Simulation summary

HSE06 run on tetragonal EuHCl in P4/nmm, +1% axial strain along [110] at fixed cross-section finished: calculated energy gap = 2.00 eV
HSE06 run on La1.5Y0.5BiO2 in I4/mmm, configurationally random alloy finished: calculated energy gap = 0.27 eV
r2SCAN run on orthorhombic Hf2TiVO8 in Pmm2, pressure: 3 GPa finished: calculated energy gap = 0.00 eV
HSE06 run on tetragonal PbGe2SSeTe in I4mm, in the Sn2PbSSeTe lattice finished: calculated energy gap = 1.22 eV
r2SCAN+rVV10 run on Ti2ZnN MAX phase, uniaxial strain ∥ [1-100]: -2.4% finished: calculated energy gap = 0.00 eV
HSE06 run on trigonal Cs2CaRuH6 in P-3m1 finished: calculated energy gap = 2.46 eV
r2SCAN+rVV10 run on tetragonal K2SeCl4 in I4/mmm finished: calculated energy gap = 2.40 eV
r2SCAN run on Ba3Pd2Pt7 in R-3m finished: calculated energy gap = 0.00 eV
r2SCAN run on hexagonal Ca3WInAs5 in P63/m finished: calculated energy gap = 0.00 eV
HSE06 run on trigonal Co2PdTe6 in P-31m finished: calculated energy gap = 0.00 eV
LDA run on orthorhombic Co2NiRuAl4 in Pmm2 finished: calculated energy gap = 0.00 eV
PBEsol run on monoclinic KTlCu4Nb2S8 in Pm finished: calculated energy gap = 1.48 eV
PBEsol run on trigonal Ti2W2Cu3 in P3m1, in the Ta2Ti2Cu3 lattice finished: calculated energy gap = 0.00 eV
vdW-DF2 run on orthorhombic Ba2Ca2LiZn in Amm2 finished: calculated energy gap = 0.00 eV
HSE06 run on tetragonal Cs2SnCl5I in I4mm finished: calculated energy gap = 2.94 eV
HSE06 run on orthorhombic Ge3Si3C2 in Pmm2 finished: calculated energy gap = 0.38 eV
HSE06 run on Na3AlP2 in Ibam finished: calculated energy gap = 2.19 eV
HSE06 run on YScW10 in C2/m finished: calculated energy gap = 0.00 eV
v2-sregTM run on rhombohedral NiNbO3 in R-3c finished: calculated energy gap = 0.00 eV
HSE06 run on orthorhombic Ni2Pd in Immm finished: calculated energy gap = 0.00 eV
HSE06 run on TlAg2YBr6 in R3 finished: calculated energy gap = 3.55 eV
r2SCAN run on kesterite Cu2ZnSnS4, -3.6% axial strain along [110] at fixed cross-section finished: calculated energy gap = 0.59 eV
B1WC run on LiSr2PO in P4/mmm finished: calculated energy gap = 0.77 eV
HSE06 run on monoclinic Gd4Si3S12 in P21/c finished: calculated energy gap = 3.22 eV
r2SCAN run on cementite-type Cr3C finished: calculated energy gap = 0.00 eV
HSE06 run on monoclinic Sr2PbMnBr8 in P2/m finished: calculated energy gap = 4.27 eV
optB86b-vdW run on HfZrSn2O8 in C2 finished: calculated energy gap = 3.31 eV
r2SCAN run on tetragonal FeNi3 in P4/mmm (remark: not the ground state) finished: calculated energy gap = 0.00 eV
G0W0 with spin-orbit coupling run on orthorhombic PbHf2O5 in Cmmm finished: calculated energy gap = 2.69 eV
HSE06 run on rhombohedral LaBiO3 in R3c finished: calculated energy gap = 4.48 eV
r2SCAN run on orthorhombic Hf2Cu2Ga3 in Cmcm finished: calculated energy gap = 0.00 eV
DD-RSH-CAM run on GaAl3N4 in P-43m, at 20 GPa finished: calculated energy gap = 5.57 eV [experiment: Al0.75Ga0.25N (alloy, wurtzite, P63mc): band gap 5.25 eV (film, 300 K, deep-UV photoluminescence)]